Computed values

Task: estimate the r2SCAN result for Li2AgSn [F-43m].
Answer: V/N 17.5 Å³ per atom
In the lab, it shows a volume of 17.58 Å³/atom (diffraction).

Q: What does r2SCAN+rVV10 give for NaTaBr6 [R-3]?
A: The energy above the hull (EAH) is 23 meV per atom, the energy of cohesion is 3.51 eV atom⁻¹, the density ρ is 4.76 g/cm^3 and the formation energy per atom including spin-orbit coupling is -1.212 eV atom⁻¹.

Q: What does r2SCAN give for rhombohedral Ti₂AlN [#160]?
A: The axial strain ε_a (%) at a volume strain of 1% is 0.33 and the Δc/c_0 in percent at a ΔV/V_0 of 1% is 0.33.

Task: estimate the r2SCAN result for the 99Ru Mössbauer parameters of orthorhombic WMoNiRu [#47].
Answer: Ru IS vs. Ru metal 0.08 mm/s, Ru quadrupole coupling constant -0.22 mm/s, principal EFG component V_zz at the Ru site -2.84 ×10²¹ V/m² and EFG asymmetry parameter η at the Ru site 0.01

Q: What does r2SCAN give for tetragonal Mn₃Ge?
A: The formation energy is -0.15 eV atom⁻¹.

Q: What does r2SCAN give for rhombohedral Y₂SnC [#166]?
A: The formation energy is -0.66 eV atom⁻¹.

Q: What does r2SCAN give for trigonal Pd₃Au₂Bi [#164]?
A: The formation energy is -0.17 eV atom⁻¹.

Task: estimate the r2SCAN with HSE06 band edges result for a vacancy on the silicon sublattice (VSi) in cuspidine (Ca₄Si₂O₇F₂) (4e site, x = 0.23, y = 0.19, z = 0.63, in the growth limit that most favours the defect).
Answer: defect formation energy ΔH_D,q (q = -3, E_F = E_V) 15.87 eV and defect formation energy ΔH_D,q (q = -4, E_F = E_V) 20.21 eV

Q: What does r2SCAN+rVV10 give for elpasolite cesium lithium lanthanum chloride [#225]?
A: The energy above the hull (EAH) is 14 meV per atom, the energy of cohesion is 4.06 eV atom⁻¹ and the density ρ is 3.47 g/cm^3.
In experiments on Cs2LiLaCl6 (elpasolite, Fm-3m), the density is 3.3 g/cm³ (single crystal, Ce-doped).

Q: What does r2SCAN+rVV10 give for triclinic C₂₄H₁₄O₄ [#2]?
A: The ratio of bulk to shear moduli (K/G) is 2.46, the compressional wave velocity is 3.78 km/s, the transverse wave speed c_T is 1.94 km/s, the mean sound speed is 2.18 km/s, the θ_D is 305 K and the κ_min is 0.95 W/m-K.

Q: What does r2SCAN+rVV10 give for orthorhombic TaFeGe [#62]?
A: The V/N is 14.4 Å³ per atom.

Q: What does r2SCAN give for tetragonal Mn₅ZnGa₄ [#123] (remark: the magnetic order is undecided)?
A: The maximum magnetic moment on an individual atom is 3.50 μ_B, the μ_0M_s is 0.28 T, the Fermi-level spin polarization magnitude is 16 % and the energy gain of the FM state over the most stable alternative spin configuration is -53 meV per magnetic atom.

Task: estimate the r2SCAN+rVV10 result for amorphous ZnO-In₂O₃-Al₂O₃ (molar ratio 70.1:20.1:9.7) (remark: a learned potential made the glass).
Answer: vibrational specific heat (harmonic, T = 100 K) 0.208 J/(g K), vibrational specific heat (harmonic, T = 150 K) 0.298 J/(g K), vibrational specific heat (harmonic, T = 200 K) 0.368 J/(g K), vibrational specific heat (harmonic, T = 250 K) 0.420 J/(g K), vibrational specific heat (harmonic, T = 300 K) 0.457 J/(g K) and vibrational specific heat (harmonic, T = 400 K) 0.505 J/(g K)

Task: estimate the r2SCAN result for cubic Co₂VSn [#225].
Answer: energy above the hull (EAH) 0.0 meV per atom, energy of cohesion 4.43 eV atom⁻¹, density ρ 8.95 g/cm^3 and formation energy per atom including spin-orbit coupling -0.079 eV atom⁻¹

Task: estimate the r2SCAN result for SrCu5In2 [Immm].
Answer: strontium 4d density of states at the Fermi energy per eV per strontium atom 0.45, copper 3d density of states at the Fermi energy per eV per copper atom 0.083, indium 5s density of states at the Fermi energy per eV per indium atom 0.078 and indium 5p density of states at the Fermi energy per eV per indium atom 0.52

Q: What does r2SCAN give for monoclinic Ca₃CePt₄ [#6]?
A: The V/N is 23.1 Å³ per atom.